Calculated properties

gray tin (Sn) (+2% [111] uniaxial strain, lateral dimensions fixed) was studied in PET-OMat-S (machine-learned potential), where its lowest q = 0 optical phonon frequency ν$_{opt}$ (minus sign if imaginary) equals 172.5 1/cm.
DyRu2Si2 (space group I4/mmm) was studied in r2SCAN, where its cell volume per atom equals 16.5 Å³/atom. When it is measured, the volume is 16.04 Å³/atom (diffraction).
Within r2SCAN, Y2BiIn3O9 (space group P63cm) is found to have a calculated bandgap energy of 2.34 eV.
Within r2SCAN, against HSE06's band edges, a H$_{\mathrm{i}}$ center in GaAlS$_3$ (space group Cc) is found to have an interstitial hydrogen donor depth E$_C$ − E$_D$ of 1.28 eV, an acceptor ionization energy of 2.12 eV and a min(E$_T$ − E$_V$, E$_C$ − E$_T$) for the deepest defect level of 1.28 eV.
ordered K$_{0.5}$Li$_{0.5}$Br (space group Cmc2$_1$) was studied in r2SCAN, for one domain at 0 K, where its absolute value of the piezoelectric charge constant d$_{33}$ along the c axis equals 10.4 pC/N.
Li$_2$HgSiTe$_4$ (space group I$\bar{4}$2m) was studied in HSE06, where its calculated minimum direct band gap equals 1.60 eV and its ρ equals 5.15 g/cc.
CoThI$_6$ (space group P$\bar{3}$1c) was studied in r2SCAN+U+rVV10, where its ρ equals 5.42 g/cc and its signed distance to the hull of all other phases (positive above) equals 35 meV per atom.
Within HSE06, Ag5Ga5Te6S4 (space group P2) is found to have a calculated minimum direct band gap of 1.40 eV.
Li$_2$MgPb$_3$ (space group P$\bar{3}$m1) was studied in r2SCAN, where its spectral width of the transparent region above the lowest plasmon frequency equals 0.00 eV, its hyperbolic window width ΔE equals 0.00 eV, its C* equals 7, its color coordinate L* equals 97, its a* equals -2 and its CIELAB b* equals 7.
Within r2SCAN+rVV10, Tl$_2$MnCr$_2$O$_6$ (space group Pnma) is found to have a ρ of 7.66 g/cc, a signed distance to the hull of all other phases (positive above) of 2 meV per atom and a cohesive energy of 4.89 eV per atom.
Within a constant relaxation time in r2SCAN with spin-orbit coupling, Hg3Te2S (space group Imm2) (temperature: 300, doping: 20) is found to have an n-type Seebeck coefficient S (CRTA, n = 10²⁰ cm⁻³, T = 300 K) of -24 uV/K and a Seebeck coefficient at 300 K and a hole concentration of 10²⁰ cm⁻³ in the constant relaxation time approximation of 87 uV/K.
Ni$_3$Si$_6$As$_2$P$_7$ (space group Imm2) was studied in PBEsol, quasi-harmonic to first order, where its orientationally averaged linear TEC α at T = 300 K (GGA-PBEsol) equals 2.8 ×10⁻⁶ K⁻¹, its average linear thermal expansion coefficient from 300 to 1000 K calculated with PBEsol equals 4.0 ×10⁻⁶ K⁻¹, its mode-averaged Grüneisen parameter at 300 K calculated with the PBEsol functional equals 0.45 and its thermal pressure coefficient αK_T at 300 K (PBEsol) equals 0.90 MPa/K.
Within optB88-vdW, a 2D sheet of GaS (bilayer, one layer rotated by 180°, S at the hollow site) is found to have a calculated lowest direct band-gap energy E$_{dir}$ of 2.149 eV.
Within rSCAN, hcp Zr is found to have a calculated bandgap energy of 0.00 eV. Experimentally, Zr (P63/mmc) has a band gap of 0 eV (hexagonal, a metal, no gap).
Within the Bethe-Salpeter equation (on r2SCAN's bands, from G0W0's gap), MgB$_2$O$_4$ (space group I$\bar{4}$) (gap: G0W0) is found to have a calculated excitation energy of the lowest bright exciton (using the G0W0 quasiparticle gap) of 9.75 eV.
Within LDA, CeNi$_9$Si$_4$ (space group I4/mcm) (compare: elements) is found to have a V$_0$ (LDA) of 11.70 Å³/atom, a LDA formation energy of -0.648 eV per atom and a largest magnetic moment on any atom from DFT-LDA of 0.00 Bohr magnetons. Experimentally, it has a volume of 12.59 Å³/atom (diffraction).
Within PBEsol, YAg$_2$Sn (space group Fm$\bar{3}$m) is found to have a c$_{44}$ of 41.74 GPa and a Poisson's ratio (Voigt–Reuss–Hill average) of 0.399.
K$_2$Pd$_3$Se$_4$ (space group Fmmm) was studied in r2SCAN, where its cell volume per atom equals 25.9 Å³/atom.
Within r2SCAN, rock-salt AgO is found to have a formation energy per atom of -0.04 eV per atom. Measurements on AgO (P21/c) find a formation enthalpy of -12 kJ/mol (at 298 K).
BaPd2Bi2 (space group P21/m) was studied in r2SCAN+rVV10, where its cell volume per atom equals 26.0 Å³/atom.
Within revPBE, 2H-ZnS ((11$\bar{2}$0) biaxial strain, ε$_∥$ = -3.6%, ε$_⊥$ = 0) is found to have a total energy per atom referenced to zero strain of 29.91 meV per atom.
monoclinic AgMnF5 (space group C2/c, #15) was studied in r2SCAN, where its formation energy per atom equals -2.26 eV per atom.
tetragonal TlFeO2 (space group I-42d, #122) was studied in HSE06, where its calculated bandgap energy equals 3.22 eV.
TiAl (space group I4$_1$/amd) was studied in PET-OMAD-S (machine-learned potential), where its c$_{44}$ equals 54.96 GPa and its Poisson's ratio (Voigt–Reuss–Hill average) equals 0.321. In the lab, TiAl (γ, P4/mmm) shows a Poisson's ratio of 0.238.